DFT results

Formula; Space group; Method; Remark; Energy of formation [eV/atom]; measured
CsRbTlF3; P21/m; r²SCAN; -; -2.5; -
FePtPdCu; F-43m, cubic; RPA@PBEsol; doubtful: it includes the strain energy of another functional's geometry; -0.2; -
AcAg2BSe3S; P1, triclinic; rSCAN; doubtful: it includes the strain energy of another functional's geometry; -0.9; -
Cu3Au-type VPt3; -; SevenNet-0 (machine-learned potential); -; -0.5; VPt3 (I4/mmm): formation enthalpy -110 kJ/mol, or -0.284 eV/atom (direct synthesis calorimetry at 1473 K)
TaNb3C2; Pmn21, orthorhombic; r2SCAN+SOC; doubtful: it includes the strain energy of another functional's geometry; -0.7; -
SrCa2CrF8; Pmmm, orthorhombic; r2SCAN+U; -; -3.8; -
BaCaSn2; Cmcm, orthorhombic; r²SCAN; -; -0.8; -
Mg3Zn2Se2Te3; Imm2, orthorhombic; HSE06; -; -1.0; -
Cs2PdH2; I4/mmm, tetragonal; LDA; -; -0.4; -
Rh5As4P; P21/c, monoclinic; r2SCAN+rVV10; -; -0.6; -
NbCrGaC; P-3m1, trigonal; r²SCAN; -; -0.3; -
BeCdSn2P4; I-4, tetragonal; r2SCAN+rVV10; -; -0.2; -
Ba3Yb2MoO9; P-3m1; r²SCAN; -; -3.1; -
dititanium nitride; P-31m, trigonal; r²SCAN; -; -1.4; Ti2N (P42/mnm): formation enthalpy -397.4 kJ/mol (handbook value quoted as experimental)
Sr2NiZnN; P4/mmm, tetragonal; r²SCAN; -; -0.4; -
NiAg2Si; I4/mmm, tetragonal; MACE-MPA-0 (machine-learned potential); -; 0.2; -
Ca6ZrS8; Fm-3m, cubic; r²SCAN; -; -2.3; -
Na3ErI6; C2, monoclinic; r2SCAN+rVV10; -; -1.5; -
Ba2NdPaAs4; P2/m; r2SCAN+rVV10; -; -1.5; -
SrRhAl4Si2; P4/mmm, tetragonal; GGA-PBEsol; -; -0.6; -
Tl2SrMnCl6; R-3, rhombohedral; r2SCAN+U+rVV10; -; -1.8; -
Y2MgPd5Zn2; P4/mbm, tetragonal; r²SCAN; -; -0.7; -
CuCrAs2Se6; C2, monoclinic; r2SCAN+rVV10; -; -0.2; -
Ba2Lu2O5; Ima2; r2SCANh; -; -3.4; -